compound & symmetry & method & estimated position of the lowest-energy 4f–5d absorption of trivalent cerium [eV] \\
\hline
Ba₃Mo₂N₂O₆ & R3̄m & r²SCAN+U ΔSCF, scaled to measurement & 3.44 \\
Ba₄H₆Lu₃NaO₆ & R3̄ & r²SCAN+U ΔSCF, scaled to measurement & 2.39 \\
Al₃BaLiN₄ & I4₁/a & r²SCAN+U ΔSCF, scaled to measurement & 2.29 \\
Ba₂Ca₃Cs₂H₈S₂ & I4/mmm & PBEsol ΔSCF, scaled to measurement & 2.14 \\